Crystal	Space group	System	Theory	Result	experiment
BaPd₂SnP	No. 129	-	DFT-r2SCAN	5p orbital population per Ba atom (occupied states) 6.0; Ba 5p-band center vs. E_F (occupied states) -13.19 eV; 4d orbital population per Pd atom (occupied states) 9.3; Pd 4d-band center vs. E_F (occupied states) -3.21 eV; 5s orbital population per Sn atom (occupied states) 1.5; Sn 5s-band center vs. E_F (occupied states) -7.34 eV	-
CaZn₂GaAl	No. 119	-	DFT-r2SCAN	avg. Bader charge (Ca) 1.38 e; avg. Bader charge (Zn) -0.86 e; avg. Bader charge (Ga) -0.48 e; avg. Bader charge (Al) 0.82 e	-
wolframite-type NiMoO₄	-	-	DFT-PBEsol	E_form -1.62 eV/atom	NiMoO4 (C2/m): formation enthalpy -251.3 kcal/mol (298 K)
LiInS2	Pna21	holes	HSE06 + SOC	Seebeck coefficient (1e+18 cm⁻³ doping, 600 K) 699 μV K⁻¹; Seebeck coefficient (1e+19 cm⁻³ doping, 600 K) 501 μV K⁻¹; Seebeck coefficient (1e+20 cm⁻³ doping, 600 K) 307 μV K⁻¹; Seebeck coefficient (1e+21 cm⁻³ doping, 600 K) 137 μV K⁻¹	-
Au₂(SeO₃)₂(SeO₄)	No. 36	-	r2SCAN+rVV10 shifted to the HSE06 gap	refractive index in the long-wavelength limit 2.07; high-frequency dielectric constant 4.27; refractive index at 589 nm 2.14; long-wavelength refractive-index anisotropy 0.219; birefringence at 589 nm 0.267; Abbe no. 17	-
AgInMo2O8	P-3m1	-	GW (G0W0 from r2SCAN)	calculated smallest direct band-gap energy E_g,dir 5.71 eV; QP weight at the VBM 0.76; spectral weight of the quasiparticle peak at the CBM 0.79; calculated E_g (with SOC) 5.57 eV; calculated lowest direct energy gap with spin–orbit effects 5.63 eV	AgInMo2O8 (phase not stated): optical gap 2.25 eV (powder, nanostructure, hydrothermal nanosheets, UV-vis diffuse reflectance)
alpha-PbO2-type SnO2	Pbcn	-	SCAN	calculated E_g 1.97 eV	SnO2 (Pbcn): band gap 3.74 eV (film, optical transmission)
VTaCSe2	P3m1	+1.5% biaxial strain in the (11-20) plane	HSE06+D3(BJ)	min. optical phonon freq. at Γ (imag. as negative) 113.1 cm-1	-
TlMnTiCl₆	No. 9	-	r2SCAN+U+rVV10	distance between the nearest titanium and chlorine atoms 2.43 Å; distance between the nearest manganese and chlorine atoms 2.52 Å; distance between the nearest thallium and chlorine atoms 3.13 Å	-
Au₂SnInSb	No. 156	-	PET-OMat-S (machine-learned potential)	E_form -0.12 eV/atom	-
alpha-Hf₂O(PO₄)₂	-	-	DFT-r2SCAN	distance between the nearest phosphorus and oxygen atoms 1.51 Å; distance between the nearest hafnium and oxygen atoms 2.00 Å	-
ZnSiAsP	I212121	temperature: 300, mass of: Si, mass: 72.6	Boltzmann equation in r2SCAN, with Si's mass set to 72.6	off-diagonal share of the phonon thermal conductivity at 300 K from r2SCAN Boltzmann transport with one atomic species assigned a different mass 0.41 %; four-phonon scattering fraction for heat-carrying modes at 300 K from the Boltzmann transport equation with r2SCAN and an altered atomic mass for one element 7.0 %; Λ_50 at 300 K (phonon BTE, r2SCAN, mass of one element changed) 277.8 nm; lattice thermal conductivity along the a axis at 300 K from the Boltzmann transport equation in r2SCAN with the atomic mass of one element changed 22.61 W/m·K; b-axis lattice thermal conductivity at 300 K (BTE, r2SCAN) with the atomic mass of one element changed 23.04 W/m·K; c-axis lattice thermal conductivity at 300 K from the Boltzmann transport equation in r2SCAN with the atomic mass of one element altered 22.79 W/m·K	-